{"formula": "CuSb(PO4)2", "sg": "P21/m", "xc": "r2SCAN", "mean Bader charge (Cu) [e]": 1.31, "mean Bader charge (Sb) [e]": 2.56, "mean Bader charge (P) [e]": 3.86, "mean Bader charge (O) [e]": -1.45}
{"formula": "Ti6NiPd5", "sg": "C2/m", "xc": "r2SCAN", "states at the Fermi level per eV per atom of its element (Ti 3d)": 1.09, "states at the Fermi level per eV per atom of its element (Ni 3d)": 0.62, "states at the Fermi level per eV per atom of its element (Pd 4d)": 0.26}
{"formula": "wolframite-type MgWO4", "sg": "P2/c", "case": "Nb on W's site", "xc": "DD-RSH-CAM", "transition level above valence band (0/-1) [eV]": 2.16, "transition level below conduction band (0/-1) [eV]": 4.00}
{"formula": "NbMo2Al9", "sg": "Fmmm", "xc": "HSE06", "volume [Å³ per atom]": 15.1}
{"formula": "Y2PtAs2", "sg": "P63mc", "xc": "r2SCAN", "mean Bader basin volume (Y) [Å³]": 15.5, "mean Bader basin volume (Pt) [Å³]": 23.6, "mean Bader basin volume (As) [Å³]": 28.2}
{"formula": "Ba3Ti2PbO9", "sg": "P-3m1", "case": "Va_O (q = 0) (next to 1 Pb and 1 Ti), 30-atom cell", "xc": "DD-RSH-CAM", "calculated widest gap near the Fermi level [eV]": 4.069, "calculated gap between filled and empty levels [eV]": 4.069}
{"formula": "Sr3Ce2ZrAs6", "sg": "C2/m", "xc": "r²SCAN+rVV10", "mean Bader charge (Sr) [e]": 1.41, "mean Bader charge (Ce) [e]": 1.66, "mean Bader charge (Zr) [e]": 1.85, "mean Bader charge (As) [e]": -1.57}
{"formula": "ZnMnSnSe4", "sg": "Imma", "xc": "r2SCAN", "mean Bader basin volume (Zn) [Å³]": 15.7, "mean Bader basin volume (Mn) [Å³]": 12.0, "mean Bader basin volume (Sn) [Å³]": 17.3, "mean Bader basin volume (Se) [Å³]": 30.3}
{"formula": "P2S7", "sg": "P-1", "case": "negative charge carriers (e⁻)", "xc": "HSE06 with spin–orbit coupling", "Seebeck coefficient at 300 K (doping 1e+18 per cm³) [μV/K]": -582, "Seebeck coefficient at 300 K (doping 1e+19 per cm³) [μV/K]": -384, "Seebeck coefficient at 300 K (doping 1e+20 per cm³) [μV/K]": -190, "Seebeck coefficient at 300 K (doping 1e+21 per cm³) [μV/K]": -53}
{"formula": "BaLaCuO2(BO3)", "sg": "P4bm", "xc": "GW (G0W0 from r²SCAN)", "quasiparticle weight at valence top": 0.71, "quasiparticle weight at conduction bottom": 0.68}
{"formula": "Hg4Se3S", "sg": "Pmn21", "xc": "r²SCAN+rVV10", "density [g/cm³]": 7.91}
{"formula": "PaFe2B6", "sg": "Immm", "xc": "r2SCAN", "permittivity at 633 nm (ε1)": 5.6, "permittivity at 633 nm (ε2)": 26}
{"formula": "Ca5Ta4O15", "sg": "P-3c1", "xc": "r2SCAN", "mean Bader charge (Ca) [e]": 1.63, "mean Bader charge (Ta) [e]": 2.99, "mean Bader charge (O) [e]": -1.34}
{"formula": "parkerite-type Rh3Bi2Se2", "case": "interchange of one Bi atom and one Rh atom, charge: 0", "xc": "r2SCAN", "remark": "ends as another defect, in which an exchanged atom lies far from the site that it was given", "energy to exchange two nearby atoms [eV]": 2.91}
{"formula": "Hf2MoO4(PO4)2", "sg": "Pbcn", "xc": "r2SCAN", "volume [Å³ per atom]": 15.5}
{"formula": "HfSiO4", "sg": "I41/amd", "case": "P on Si's site next to Ti on Hf's site", "xc": "HSE06", "net spin moment (charge +1) [μB]": 0, "net spin moment (charge 0) [μB]": 1, "net spin moment (charge -1) [μB]": 2, "net spin moment (charge -2) [μB]": 1, "net spin moment (charge -3) [μB]": 2}
{"formula": "Sb(0001)–NiSi(111) interface", "xc": "r²SCAN+rVV10", "work of separation [J/m²]": 1.07, "work of adhesion (at most twice the metal's surface energy) [J/m²]": 0.60, "contact angle [degrees]": 0, "spacing [Å]": 1.58}
{"formula": "LaIr4Se8", "sg": "R-3m", "xc": "r2SCAN", "calculated band gap [eV]": 0.00}
{"formula": "LiRa2AmO6", "sg": "Fm-3m", "xc": "r2SCAN", "sizes of spin moments (with spin-orbit coupling, Am) [μB]": 0.24}
{"formula": "NaCl-type ThGe(100) deposited on cubic Ag2O(100)", "xc": "r²SCAN+rVV10 with HSE06 band edges", "remark": "this method failed a lab check: a barrier's change between two metals on one substrate", "electron barrier [eV]": 0.03, "hole barrier [eV]": 1.00}
{"formula": "CdZnSeTe", "sg": "Pmm2", "case": "+2% biaxial strain in the (001) plane", "xc": "PBEsol", "energy relative to the unstrained cell [meV/atom]": 3.375, "mean in-plane stress, positive in tension [GPa]": 1.021}
{"formula": "MgCdTe2", "sg": "Pmn21", "xc": "r²SCAN+rVV10", "mean on site force constant (Mg) [N/m]": 80, "mean on site force constant (Cd) [N/m]": 77, "mean on site force constant (Te) [N/m]": 99}
{"formula": "WAl5", "sg": "R32", "case": "+1.2% uniaxial strain along [1-100]", "xc": "PBEsol", "remark": "without LO-TO splitting", "highest zone-center phonon frequency [cm⁻¹]": 405}
{"formula": "Mn3Pt", "sg": "Pm-3n", "xc": "PBEsol", "remark": "not the ground state", "volume [Å³ per atom]": 11.7, "experiment": "Mn3Pt (Pm-3m): volume = 14.08 Å³/atom (diffraction)"}